First-principles data

- monoclinic Cu2Ra4O4IBr [P2/m]: r2SCAN+rVV10 I-site Vzz 4.55 ×10²¹ V/m², quadrupole asymmetry parameter for iodine 0.17, I quadrupolar coupling constant CQ (absolute value) 75.8 MHz, highest-frequency I NQR line 22.6 MHz, Br-site Vzz 3.86 ×10²¹ V/m², quadrupole asymmetry parameter for bromine 0.18
- tetragonal CdNaCsS2 [I-4m2]: r2SCAN+rVV10 ΔE_hull 2 meV/atom, atomization energy per atom 3.05 eV atom⁻¹, crystallographic density Dx 4.05 g/cm^3
- hcp Er(10-10) grown on hexagonal AlN(11-20), lattice match 4: r2SCAN+rVV10 (remark: this method failed a lab check: work of separation) work of separation per unit area 2.36 J/m²
- RbNa9Pt14Cu5Au [C2/m]: DFT (PBEsol) compression modulus 114 GPa
- Cs2PbCl6 [P-3m1]: hybrid DFT (HSE06) mean atomic volume 34.2 Å3/atom [lab value: Cs2PbCl6 (Fm-3m): volume = 31.38 Å³/atom (diffraction)]
- K2AgAs [Cmcm]: r2SCAN+rVV10 me* along c 0.20 m_e, electron mass parallel to the a-axis 0.70 m_e, electron effective mass along [010] 1.2 m_e
- Na2ReI6 [P-31m]: rVV10 (remark: not the ground state) compression modulus 12 GPa
- orthorhombic SiPBr [Pmn21]: r2SCAN+rVV10 in-plane me* 0.24 m_e, electron DOS mass mde 1.0 m_e, Nc at 300 K 2.6e+19 cm⁻³, energy distance from the lowest conduction band to the next 1.15 eV, effective mass of a hole (m*h) 1.3 m_e, effective mass of holes within the layers 0.95 m_e
- orthorhombic Co2Sc2Mg [Immm], at 1.5 GPa: DFT (r2SCAN) lowest optical phonon frequency at Γ (imaginary shown as negative) 126.2 cm-1
- Mo8Ru [I4/mmm], (110) surface, 19.8 Å film: HISS E_vac − EF 4.89 eV
- monoclinic Ni3P2O8 [P21/c]: r2SCAN+U shifted to the HSE06 gap photon energy hν at the 1 per micron onset of direct absorption 4.79 eV, calculated absorption onset relative to the band gap 0.11 eV, photon energy hν at the 10 per micron onset of direct absorption 5.44 eV, direct optical absorption coefficient α at λ = 589 nm 0.00 per μm, photovoltaic efficiency limit of a 0.5 μm film from direct optical transitions 0.0 %
- orthorhombic CeNa5Se4 [Immm]: r2SCAN+rVV10 mean atomic volume 27.8 Å3/atom
- orthorhombic Bi2ZnBa2 [Cmc21], (100)-oriented surface, film thickness 7.3 Å: DFT (r2SCAN) E_vac − E_CBM 2.81 eV
- Fe6Co2MnNi [I4mm], I4mm order with 57% unlike pairs: DFT (PBEsol) E_form 0.04 eV atom⁻¹
- MoNi4Pd [F-43m]: DFT (r2SCAN) (remark: metallic, and in good metals electrons carry most of the heat) Pugh ratio (K/G) 2.04, longitudinal acoustic velocity 6.24 km s⁻¹, shear wave velocity 3.39 km s⁻¹, vm 3.78 km s⁻¹, θD 494 K, amorphous limit of the lattice thermal conductivity 1.4 W/mK
- monoclinic Eu2Cs5F13 [C2/m]: DFT (r2SCAN) magnetization 0.25 T, Fermi-level spin polarization 99 %
- monoclinic GaPoBr [P21/c], vacant polonium site (Va(Po)): hybrid DFT (HSE06) transition level (+2/0) above Ev 0.72 eV, transition level (+2/0) below Ec 1.47 eV
- cubic SnSr6SiO2 [Fm-3m]: DFT (PBEsol) E_form -1.48 eV atom⁻¹
- tetragonal AuMnHf2 [P4/mmm]: r2SCAN+SOC m_orb(Mn) for M ∥ c -0.021 Bohr magnetons, Mn orbital magnetic moment (spin quantization axis along a) -0.013 Bohr magnetons
- NbNi5Pt2 [Pbam]: r2SCAN+SOC m_orb(Nb) for M ∥ b -0.006 Bohr magnetons, Nb orbital magnetic moment (spin quantization axis along a) 0.001 Bohr magnetons
- orthorhombic Zn4Ag [Immm]: DFT (r2SCAN) minimum Zn–Zn interatomic distance 2.62 angstrom, distance between the nearest silver and zinc atoms 2.72 angstrom
- orthorhombic TaNd3O7 [Cmcm]: hybrid DFT (HSE06) (remark: 4f moments left out) net magnetic moment μ 0.00 μB/atom
- CsRbMgCdSb2 [Pmm2], 1 + 1 superlattice: DFT (PBEsol) (remark: doubtful: the gap is so narrow that the bands may be inverted) me* 0.14 m_e
- monoclinic CdBa2B2O6 [C2/m], +2% [010] uniaxial strain: RS-DDH calculated direct gap Eg,dir 6.215 eV
- triclinic C12H12Br3N2Sb [P-1]: r2SCAN+rVV10 mean atomic volume 12.6 Å3/atom
- triclinic MnV3Sb2P6O24 [P1]: r2SCAN+U electron DOS mass mde 9.3 m_e, Nc at 300 K 7.1e+20 cm⁻³, energy offset of the next same-spin conduction band 0.01 eV, E_CBM(opposite spin) − E_CBM 0.98 eV, effective mass of a hole (m*h) 21 m_e, density of states effective mass of holes 10 m_e
- trigonal FeC6Sn2N6 [P-3]: HSE06+BSE optical gap (lowest bright exciton) 4.168 eV, index of refraction at 589 nm (excitons included) 2.224
- monoclinic UCe2Na3Se6 [C2/m]: r2SCAN+rVV10 mean atomic volume 27.2 Å3/atom
- CsHf6O2N7 [C2/m]: r2SCAN+rVV10 mean atomic volume 16.9 Å3/atom
- tetragonal AlInCu2S4 [I-42m], magnesium atom occupying an aluminum lattice site (Mg(Al)), in the growth environment that most promotes this defect: r2SCAN with HSE06 band edges E_form at the VBM (q = 0) 1.01 eV, E_form at the VBM (q = -1) 1.16 eV
- Tl2HgGeTe4 [I-42m], holes: HSE06+SOC 600 K Seebeck coefficient when doped to 1e+18 carriers per cubic centimeter -52 uV/K, 600 K Seebeck coefficient when doped to 1e+19 carriers per cubic centimeter 277 uV/K, 600 K Seebeck coefficient when doped to 1e+20 carriers per cubic centimeter 130 uV/K, 600 K Seebeck coefficient when doped to 1e+21 carriers per cubic centimeter 64 uV/K
- trigonal Bi2RaO6 [P-31m]: DFT (r2SCAN) calculated direct gap Eg,dir 1.780 eV